DFT results

compound; symmetry; system; theory; remark; result; experimental value
Pt3Sc5; No. 193; -; DFT-r2SCAN; -; electronic DOS at the Fermi energy 0.91 per eV per atom; -
film of crystalline W3HfN4 on amorphous HfO2, with 2 interfacial O atoms per nm²; -; -; DFT-r2SCAN; a learned potential made the glass; "vacuum work function of the separated metal slab 5.229 eV; unrelaxed work of separation 4.561 J/m²"; -
Cd2TeS; I-42d; -; r2SCAN+rVV10; -; "phonon cut-off frequency ν_max 288 cm-1; maximum ωLO(Γ) 288 cm-1; phonon band centre 137 cm-1; θD (from mean phonon frequency) 262 K; width of the widest forbidden frequency range between phonon bands 84 cm-1; vibrational energy at 0 K 25.4 meV per atom"; -
SSeSi; No. 14; uniaxial strain ∥ [001]: -1%; PET-OMAD-S+D3(BJ) (machine-learned potential); -; "energy relative to the unstrained structure 0.479 meV per atom; σ_uniaxial (tensile > 0) -0.654 GPa"; -
Na3Sc2Pb3; P63/mcm; (10-12) surface; DFT-r2SCAN; -; surface energy γ 0.60 J/m²; -
Ruddlesden-Popper Al2O7Sm2Sr; -; -; DFT-r2SCAN; -; "average net Bader charge per Sr atom 1.60 e; average net Bader charge per Sm atom 2.15 e; average net Bader charge per Al atom 2.59 e; average net Bader charge per O atom -1.58 e"; -
YCuS2; P-421m; -; DFT-PBEsol; -; atomic volume 19.8 A^3/atom; YCuS2 (Pnma): volume = 21.06 Å³/atom (diffraction)
PS3Te4Y8; No. 166; -; r2SCAN+rVV10; -; "ε2^inter(0.5 eV) 57; ε2^inter(0.75 eV) 50; ε2^inter(1 eV) 14; ε2^inter(1.25 eV) 6.8; ε2^inter(1.5 eV) 6.2; ε2^inter(2 eV) 13"; -
FeB-type titanium monosilicide; -; T = 300 K; DFT-r2SCAN; "metallic, and in good metals electrons carry most of the heat; the lattice part leaves out scattering by electrons, so may be too high"; "electronic part of the thermal conductivity at 300 K derived from the electrical resistivity via the W–F law 35 W/m·K; lattice thermal conductivity κL in the a direction 26 W/m·K; κL along b 31 W/m·K; lattice thermal conductivity κl in the c direction 27 W/m·K"; thermal conductivity = 17.2 W/(m K) (298 K), thermal conductivity = 16.8 W/(m K) (293 K)
DySe2Tl; No. 166; H interstitial defect (H_i); r2SCAN+rVV10 with HSE06 band edges; 4f levels left out; "transition level (+/-) above Ev 0.25 eV; transition level (+/-) below Ec 1.45 eV"; -
ErHoO2Se; No. 11; -; DFT-r2SCAN; -; energy offset between the first and second valence bands 0.09 eV; -
F6IrTl; No. 148; -; r2SCAN shifted to the HSE06 gap; -; "calculated energy difference ΔE (absorption onset minus band gap) 0.12 eV; direct absorption onset at α = 10 μm⁻¹ 1.80 eV; direct-transition absorption coefficient α(589 nm) 0.068 per μm; theoretical maximum power conversion efficiency of a 0.5 μm thick solar cell from direct absorption 14.0 %"; -
CaPtSi3; I4mm; -; DFT-r2SCAN; metallic, and in good metals electrons carry most of the heat; "electronic part of the thermal conductivity at 300 K derived from the electrical resistivity via the W–F law 31 W/m·K; ratio of bulk modulus to shear modulus 2.30; longitudinal sound velocity 5.42 km s⁻¹; shear-wave speed cs 2.84 km s⁻¹; mean sound velocity vm 3.18 km s⁻¹; Debye temperature θD 364 K; κL,min 0.91 W/m·K"; Debye temperature = 370 K (polycrystal, calorimetric, T^3 term of low-temperature specific heat)
MgPt3B; C2; -; DFT-r2SCAN; -; "average net Bader charge per Mg atom 1.66 e; average net Bader charge per Pt atom -0.67 e; average net Bader charge per B atom 0.35 e"; -
Mg3Al2; P4132; -; DFT-r2SCAN; -; "magnitude of the Al quadrupole coupling constant 0.573 MHz; highest NQR transition frequency for Al 0.172 MHz"; -
Al8Cu4U (101) surface; No. 139; top layer half a plane of Al, then UCu2Al2; DFT-r2SCAN; -; vacuum work function 4.00 eV; -